DFT results

Q: What does r2SCAN+rVV10 give for Th4B (Pm-3m, No. 221)?
A: The V/N is 28.8 A^3/atom.

Q: What does r2SCAN linear response, Monte Carlo give for K2NiMnCl6 (P4/m) (transition: Néel)?
A: The antiferromagnetic ordering temperature T_N from linear-response exchange parameters is 264 K.

Q: What does PBE+D3(BJ) give for a sheet of SnSSe (two layers, turned 180°, S over S)?
A: The calculated lowest direct band-gap energy E_dir is 1.090 eV.

Task: estimate the HSE06 result for CuAlSn2P4 (I-4).
Answer: calculated smallest direct gap 1.51 eV, ρ 4.25 g/cm3 and formation energy ΔEcp relative to the most competing phases 2 meV/atom

Q: What does r2SCAN give for SrPdPtH3 (I4mm)?
A: The V/N is 11.9 A^3/atom.

Q: What does PBE+D3(BJ) give for a free-standing 2D crystal of beta-MoTe2 (2-layer-thick film)?
A: The cleaving energy is 0.62 J/m2.

Task: estimate the PBEsol+U+V result for Fe3O4 (Imma, No. 74) (element: Fe).
Answer: mean U_LR 6.56 eV, average intersite interaction V with the ligands from linear-response theory 1.03 eV and d-projected weight at the valence-band maximum (VBM) within PBEsol+U+V 26 %

Task: estimate the r2SCAN result for Na2PbMgO4 (P2/m, No. 10).
Answer: formation energy -1.83 eV per atom

Q: What does PBEsol, at 300 K with vibrations give for CeCoGe2 (Cmcm, No. 63)?
A: The V(300 K) from PBEsol including phonons is 17.75 A^3/atom.

Q: What does PBE+D3(BJ) give for a free-standing 2D crystal of ordered AlSe0.5S0.5 (P63mc, No. 186) (number of layers: 1)?
A: The cleaving energy is 0.28 J/m2.

Task: estimate the isotropic Eliashberg theory in r2SCAN result for Y2P (R-3m, No. 166).
Answer: Tc (isotropic Migdal–Eliashberg) 0.0 K

Task: estimate the r2SCAN result for ordered Zr0.75Hf0.25 (Pm-3m, No. 221).
Answer: lowest Γ-point phonon frequency excluding acoustic modes (imaginary reported as negative) 97.34 cm^-1, electron-phonon coupling parameter 1.190 and electronic mean free path ℓ at 300 K 2.048 nm

Task: estimate the r2SCAN+rVV10 result for Ba11Te9Cl4 (R-3m, No. 166).
Answer: formation energy -2.33 eV per atom

Q: What does HSE06 give for KVBr6 (I-4)?
A: The calculated smallest direct gap is 1.23 eV.

Q: What does PBE give for fluorite-type PtGa2 (biaxial ε∥ = -1%, (110) plane) (remark: doubtful)?
A: The E_strain is 1.998 meV/atom.

Task: estimate the r2SCAN, from the Fermi surface result for BaPtSi (P213).
Answer: mean plasma frequency 2.48 eV

Q: What does LDA give for NaI (Fm-3m, No. 225) (remark: without LO-TO splitting)?
A: The highest Γ-point phonon frequency is 132 cm^-1.
In experiments on NaI (Fm-3m), the highest zone-centre phonon is 115 cm⁻¹ (film, far-infrared transmission).

Q: What does HSE06 give for RbZn4P3 (P4/mmm, No. 123)?
A: The formation energy is -0.39 eV per atom.

Q: What does PET-MAD-S 1.6 (machine-learned potential) give for PbSnSTe (R3m)?
A: The C11 is 25.24 GPa, the C12 is 63.09 GPa, the C13 is 20.22 GPa, the C33 is 26.30 GPa, the C44 is -100.2 GPa and the largest normal-mode wavenumber at the simulation cell's Brillouin-zone center is 162.8 cm^-1.

Q: What does PET-MAD-S 1.6+D3(BJ) (machine-learned potential) give for a free-standing 2D crystal of Bi4Sb2Te9 (C2/m, No. 12) (number of layers: 1)?
A: The cleaving energy is 0.33 J/m2.

Q: What does PBE give for L12 Ni3Ge (Pm-3m, No. 221)?
A: The unit-cell edge length a is 3.579 Å, the ρ is 9.011 g/cm3 and the average nearest-neighbour interatomic distance is 2.531 Å.
As measured, it has a = 3.56 Å (L1_2).

Q: What does LDA give for zinc-blende GaP?
A: The harmonic average of the effective mass of holes over crystal directions is 0.191 m_e.
In the lab, it shows a hole mass of 0.5 m_e (298 K).

Q: What does HSE06 give for Na2PbCl6 (P-31m, No. 162)?
A: The calculated energy band gap is 2.33 eV.

Task: estimate the r2SCAN+rVV10 result for LiMnBi (P4/nmm, No. 129).
Answer: formation energy -0.33 eV per atom